tetragonal Nb1 P1 (space group I41md) / PET-OMAD-S (machine-learned potential) / minimum optical phonon frequency ω_min at the Γ point (imaginary modes negative): 169.6 1/cm / average linear thermal expansion coefficient at 300 K: 6.802 ×10⁻⁶ K⁻¹ / mode-averaged Grüneisen parameter at T = 300 K: 1.545 / Cp(300 K): 43.72 J/(mol K) / entropy at 298.15 K: 45.40 J/(mol K)
Ag2GaTe2I (space group I-4m2), element: Ag / r2SCAN, harmonic, at constant volume / lattice specific heat at 298 K in the harmonic approximation (r2SCAN): 145.8 J/(mol K)
Na3AgBr4 (space group Pm-3m), element: Ag / r2SCAN+rVV10, harmonic / r2SCAN ratio of the top to the bottom of the first phonon gap (1 if gapless): 1.13 / r2SCAN ZPE: 20.4 meV per atom / r²SCAN-calculated S_vib at 298 K: 352.8 J/(mol K) / centroid of the Ag-projected phonon DOS calculated with r2SCAN: 58 1/cm / mean force constant of Ag (r2SCAN): 24 N/m / r2SCAN rms vibrational amplitude of Ag per Cartesian direction at 0 K: 0.0558 Å
rhombohedral B6 Mo1 Nb2 (space group R-3m) / GGA-PBEsol / average linear thermal expansion coefficient at 300 K: 8.246 ×10⁻⁶ K⁻¹ / mode-averaged Grüneisen parameter at T = 300 K: 2.419 / Cp(300 K): 152.91 J/(mol K) / entropy at 298.15 K: 136.17 J/(mol K)
rhombohedral As1 Rb1 Sr1 (space group R-3m), element: Sr / a learned potential, harmonic, on a structure that the potential relaxed and DFT didn't / ω_upper/ω_lower of the lowest phonon gap (MLIP, 1 if none): 1.06 / MLIP zero-point energy E_ZPE: 18.4 meV per atom / harmonic lattice entropy at 298 K from ML force field phonons: 136.8 J/(mol K) / average vibrational frequency of Sr from a machine-learning potential: 107 1/cm / MLIP-predicted per-axis RMS thermal displacement of Sr atoms at 298 K: 0.120 Å
orthorhombic Hf1 Zr1 (space group Pnma) / PET-MAD, quasi-harmonic to first order, at constant pressure (on a structure that the potential relaxed and DFT didn't) / heat capacity at constant pressure at 300 K by a learned potential: 48.8 J/(mol K)
orthorhombic Bi2 O3 (space group Iba2), element: O / PBEsol, harmonic / edge ratio ν_high/ν_low of the lowest-frequency vibrational band gap calculated with PBEsol (1 if no gap opens): 1 / E_ZPE from PBEsol phonons: 48.3 meV per atom / phonon entropy at 298 K calculated with the PBEsol functional: 147.5 J/(mol K) / isochoric heat capacity at T = 298 K from harmonic lattice dynamics (DFT-PBEsol): 105.5 J/(mol K) / PBEsol oxygen phonon band center: 363 1/cm [measured: Bi2 O3 (P21/c): standard entropy = 150 J/(mol K) (298.15 K, adiabatic calorimetry); Bi2 O3 (monoclinic, P21/c): heat capacity = 113.5 J/(mol K) (298 K)]
cubic In1 N1 (space group F-43m) / PET-OMAD-S (machine-learned potential) / average linear thermal expansion coefficient at 300 K: 4.007 ×10⁻⁶ K⁻¹ / mode-averaged Grüneisen parameter at T = 300 K: 0.750 / Cp(300 K): 39.36 J/(mol K) / entropy at 298.15 K: 46.22 J/(mol K) [measured: In1 N1 (P63mc): heat capacity = 41.7 J/(mol K) (298 K), standard entropy = 10.4 cal/(mol K) (298.15 K); In1 N1 (wurtzite, P63mc): linear thermal expansion coefficient = 3.8 10⁻⁶/K (298 K)]
Cs4Sb2S5 (space group C2) / a learned potential, harmonic, on a structure that the potential relaxed and DFT didn't / ω_upper/ω_lower of the lowest phonon gap (MLIP, 1 if none): 1.09 / MLIP zero-point energy E_ZPE: 24.4 meV per atom / harmonic lattice entropy at 298 K from ML force field phonons: 495 J/(mol K)
LaPt2CdIn (space group I-4m2), element: La / PBEsol, harmonic, at constant volume / isochoric heat capacity at T = 298 K from harmonic lattice dynamics (DFT-PBEsol): 122.0 J/(mol K)
trigonal Ca1 N3 Ti2 (space group P-3m1) / PET-MAD, harmonic, on a structure that the potential relaxed and DFT didn't / ω_upper/ω_lower of the lowest phonon gap (MLIP, 1 if none): 1 / MLIP zero-point energy E_ZPE: 69.3 meV per atom / harmonic lattice entropy at 298 K from ML force field phonons: 94.8 J/(mol K)
B2 RhAl (space group Pm-3m) / GGA-PBEsol / average linear thermal expansion coefficient at 300 K: 8.628 ×10⁻⁶ K⁻¹ / mode-averaged Grüneisen parameter at T = 300 K: 1.948 / Cp(300 K): 45.42 J/(mol K) / entropy at 298.15 K: 49.82 J/(mol K)
ilmenite-type NiMnO3 (space group R-3) / PBEsol, harmonic / edge ratio ν_high/ν_low of the lowest-frequency vibrational band gap calculated with PBEsol (1 if no gap opens): 1.03 / E_ZPE from PBEsol phonons: 74.6 meV per atom / phonon entropy at 298 K calculated with the PBEsol functional: 74.0 J/(mol K) / isochoric heat capacity at T = 298 K from harmonic lattice dynamics (DFT-PBEsol): 90.5 J/(mol K)
orthorhombic Ca1 Ga1 (space group Cmcm) / PET-MAD corrected by r2SCAN, by thermodynamic integration / latent heat of melting from a potential corrected by density functional theory: 28.4 kJ/mol / solid-to-liquid volume change predicted by a DFT-corrected ML potential: 4.2 % / melting temperature: 1111 K
α-LaC2 / r2SCAN, quasi-harmonic to first order, at constant pressure / heat capacity at constant pressure at 300 K (r2SCAN): 60.0 J/(mol K)
PbFCl-type BaFCl / PET-OMAD-S (machine-learned potential) / entropy at 298.15 K: 108.96 J/(mol K)
tetragonal As5 Sr2 Y5 (space group I4/mmm), element: Sr / a learned potential, harmonic, on a structure that the potential relaxed and DFT didn't / ω_upper/ω_lower of the lowest phonon gap (MLIP, 1 if none): 1 / MLIP zero-point energy E_ZPE: 26.5 meV per atom / harmonic lattice entropy at 298 K from ML force field phonons: 445 J/(mol K) / average vibrational frequency of Sr from a machine-learning potential: 82 1/cm / MLIP-predicted per-axis RMS thermal displacement of Sr atoms at 298 K: 0.155 Å
hexagonal B2 Co3 Y1 (space group P6/mmm) / PET-OMAD-S (machine-learned potential) / average linear thermal expansion coefficient at 300 K: 8.587 ×10⁻⁶ K⁻¹ / mode-averaged Grüneisen parameter at T = 300 K: 1.643 / Cp(300 K): 125.10 J/(mol K) / entropy at 298.15 K: 131.82 J/(mol K)
trigonal Ge1 Si3 (space group P3m1) / PET-OMAD-S (machine-learned potential) / minimum optical phonon frequency ω_min at the Γ point (imaginary modes negative): 61.88 1/cm / average linear thermal expansion coefficient at 300 K: 1.800 ×10⁻⁶ K⁻¹ / CTE perpendicular to c at 300 K: 3.864 ×10⁻⁶ K⁻¹ / linear thermal expansion coefficient parallel to the c axis at 300 K: -2.327 ×10⁻⁶ K⁻¹ / mode-averaged Grüneisen parameter at T = 300 K: 0.263 / Cp(300 K): 83.64 J/(mol K)
trigonal Co2 Ta2 Te4 Ti1 (space group P-3m1) / r2SCAN+rVV10, harmonic, at constant volume / lattice specific heat at 298 K in the harmonic approximation (r2SCAN): 212.4 J/(mol K)
tetragonal Al2 Hg1 S4 (space group I-4) / GGA-PBEsol / average linear thermal expansion coefficient at 300 K: 7.774 ×10⁻⁶ K⁻¹ / mode-averaged Grüneisen parameter at T = 300 K: 0.585 / Cp(300 K): 152.25 J/(mol K) / entropy at 298.15 K: 202.58 J/(mol K)
CuAu-ordered InGaSb2 (space group P-4m2) / GGA-PBEsol / minimum optical phonon frequency ω_min at the Γ point (imaginary modes negative): 42.38 1/cm / average linear thermal expansion coefficient at 300 K: 5.758 ×10⁻⁶ K⁻¹ / mode-averaged Grüneisen parameter at T = 300 K: 0.636 / Cp(300 K): 96.40 J/(mol K) / entropy at 298.15 K: 167.64 J/(mol K)
ilmenite-type KSbO3 / PBEsol, harmonic / edge ratio ν_high/ν_low of the lowest-frequency vibrational band gap calculated with PBEsol (1 if no gap opens): 1.25 / E_ZPE from PBEsol phonons: 61.9 meV per atom / phonon entropy at 298 K calculated with the PBEsol functional: 109.0 J/(mol K)
monoclinic Cl1 Lu3 O4 (space group Cm) / PBEsol, harmonic / edge ratio ν_high/ν_low of the lowest-frequency vibrational band gap calculated with PBEsol (1 if no gap opens): 1.16 / E_ZPE from PBEsol phonons: 52.8 meV per atom / phonon entropy at 298 K calculated with the PBEsol functional: 196.8 J/(mol K) / isochoric heat capacity at T = 298 K from harmonic lattice dynamics (DFT-PBEsol): 166.4 J/(mol K)
rhombohedral Al3 As4 B1 (space group R3m) / GGA-PBEsol / minimum optical phonon frequency ω_min at the Γ point (imaginary modes negative): 55.17 1/cm / average linear thermal expansion coefficient at 300 K: 4.952 ×10⁻⁶ K⁻¹ / CTE perpendicular to c at 300 K: 6.347 ×10⁻⁶ K⁻¹ / linear thermal expansion coefficient parallel to the c axis at 300 K: 2.161 ×10⁻⁶ K⁻¹ / mode-averaged Grüneisen parameter at T = 300 K: 0.677 / Cp(300 K): 172.00 J/(mol K)
B1 CaO / GGA-PBEsol / average linear thermal expansion coefficient at 300 K: 11.90 ×10⁻⁶ K⁻¹ / mode-averaged Grüneisen parameter at T = 300 K: 1.601 / Cp(300 K): 42.90 J/(mol K) / entropy at 298.15 K: 40.28 J/(mol K) [measured: linear thermal expansion coefficient = 13 10⁻⁶/K (mean value up to 1200 C), Grüneisen parameter = 1.19, heat capacity = 42 J/(mol K) (single crystal, 298 K), standard entropy = 9.5 cal/(mol K) (298 K, heat capacity measurements)]
La2CBr (space group P63/mmc) / a learned potential, harmonic, on a structure that the potential relaxed and DFT didn't / ω_upper/ω_lower of the lowest phonon gap (MLIP, 1 if none): 1.65 / MLIP zero-point energy E_ZPE: 31.9 meV per atom / harmonic lattice entropy at 298 K from ML force field phonons: 139.6 J/(mol K)
tetragonal Ba1 Ni1 S2 (space group P4/nmm) / PBEsol+DMFT at 600 K with a fixed double counting / proportion of states on the magnetic ions at the poorer edge of the DMFT band gap, defined as 0 if the gap is absent or set by a broad band: 0.0 % / electronic heat capacity coefficient by DMFT: 7.6 mJ/(mol K²) [measured: Sommerfeld coefficient = 2.148 mJ/(mol K²) (below 8 K, by relaxation calorimetry, on single crystals)]
Hf2CN (space group P4/mmm) / GGA-PBEsol / average linear thermal expansion coefficient at 300 K: 5.621 ×10⁻⁶ K⁻¹ / mode-averaged Grüneisen parameter at T = 300 K: 1.706 / Cp(300 K): 77.56 J/(mol K) / entropy at 298.15 K: 81.32 J/(mol K)
cubic Ge1 Ir2 Zn1 (space group Fm-3m) / a learned potential, quasi-harmonic to first order, at constant pressure, on a structure that the potential relaxed and DFT didn't / heat capacity at constant pressure at 300 K by a learned potential: 96.8 J/(mol K)
orthorhombic Mg2 Pd1 Pr1 Zn2 (space group Amm2) / a learned potential, quasi-harmonic to first order, at constant pressure, on a structure that the potential relaxed and DFT didn't / heat capacity at constant pressure at 300 K by a learned potential: 146.4 J/(mol K)
monoclinic Ge1 Ir2 S1 Se2 (space group P21), element: Ge / a learned potential, harmonic, on a structure that the potential relaxed and DFT didn't / ω_upper/ω_lower of the lowest phonon gap (MLIP, 1 if none): 1.07 / MLIP zero-point energy E_ZPE: 41.2 meV per atom / harmonic lattice entropy at 298 K from ML force field phonons: 159.6 J/(mol K) / average vibrational frequency of Ge from a machine-learning potential: 222 1/cm / MLIP-predicted per-axis RMS thermal displacement of Ge atoms at 298 K: 0.058 Å